BLYP run on SnZr2Ba3O9 (P-3m1) (remark: doubtful: it includes the strain energy of another functional's geometry) finished: formation energy per atom = -3.2 eV/atom
MACE-MPA-0 (machine-learned potential) run on AlZnScO4 (R3m) finished: formation energy per atom = -2.9 eV/atom
r²SCAN run on Cu5Ge2 (R-3m) finished: formation energy per atom = 0.1 eV/atom
GGA-PBEsol run on Sc2AgZn (Cmcm) finished: formation energy per atom = -0.3 eV/atom
GGA-PBEsol run on SrRa4O5 (I4/m) finished: formation energy per atom = -2.4 eV/atom
HSE run on RuZrC (P-62m) (remark: doubtful: it includes the strain energy of another functional's geometry) finished: formation energy per atom = -0.4 eV/atom
r2SCAN+U+rVV10 run on VNaRbI6 (P312) finished: formation energy per atom = -0.8 eV/atom
HSE run on Mo2ScO6 (P42/mnm) finished: formation energy per atom = -2.4 eV/atom
PET-OMat-S (machine-learned potential) run on Ga4AlB3N8 (Pmm2) finished: formation energy per atom = -0.6 eV/atom
r²SCAN run on zinc-blende gallium phosphide (F-43m) finished: formation energy per atom = -0.5 eV/atom; vs lab value: formation enthalpy = -100 kJ/mol (298 K, thermochemical tables)
optB86b-vdW run on Bi3Se4 (R-3m) finished: formation energy per atom = -0.3 eV/atom; vs lab value: formation enthalpy = -204.5 kJ/mol, or -0.3028 eV/atom (powder, 298 K, EMF of concentration cells)
r²SCAN run on AlBa5 (P4/mmm) finished: formation energy per atom = -0.1 eV/atom
optB86b-vdW run on Ni2ZrLa (Amm2) (remark: doubtful: it includes the strain energy of another functional's geometry) finished: formation energy per atom = -0.3 eV/atom
r2SCAN+rVV10 run on GaCuGe2P4 (Pc) finished: formation energy per atom = -0.2 eV/atom
r2SCAN+rVV10 run on Rb2BeGeSe4 (Fddd) finished: formation energy per atom = -1.0 eV/atom
GGA-PBEsol run on chalcopyrite silver gallium selenide finished: formation energy per atom = -0.4 eV/atom; vs lab value: formation enthalpy = -0.6203 eV/atom (298 K, EMF)
r2SCAN+rVV10 run on CaICl (calcium chloride iodide) (C2/m) finished: formation energy per atom = -2.3 eV/atom
r²SCAN run on Bi3AsO6 (C2/m) finished: formation energy per atom = -1.2 eV/atom
SOGGA run on AgAl2BaSi (I4mm) finished: formation energy per atom = -0.3 eV/atom
r2SCAN+SOC run on CuTaN2 (copper tantalum nitride) (I41/amd) (remark: doubtful: it includes the strain energy of another functional's geometry) finished: formation energy per atom = -0.6 eV/atom
PET-OMat-S (machine-learned potential) run on PtFe8Pd (Cmmm) finished: formation energy per atom = 0.0 eV/atom
r²SCAN run on FeCaC (P42/nnm) finished: formation energy per atom = 0.2 eV/atom
r²SCAN run on LaCuS3 (P21) finished: formation energy per atom = -1.3 eV/atom
r²SCAN run on RuCo2La (R-3m) finished: formation energy per atom = 0.0 eV/atom
r²SCAN run on CrHfSi (Pnma) finished: formation energy per atom = -0.6 eV/atom
HSE run on CoIr (P-3m1) (remark: doubtful: it includes the strain energy of another functional's geometry) finished: formation energy per atom = 0.0 eV/atom
r²SCAN run on Rb4CdU3O12 (Im-3m) finished: formation energy per atom = -2.8 eV/atom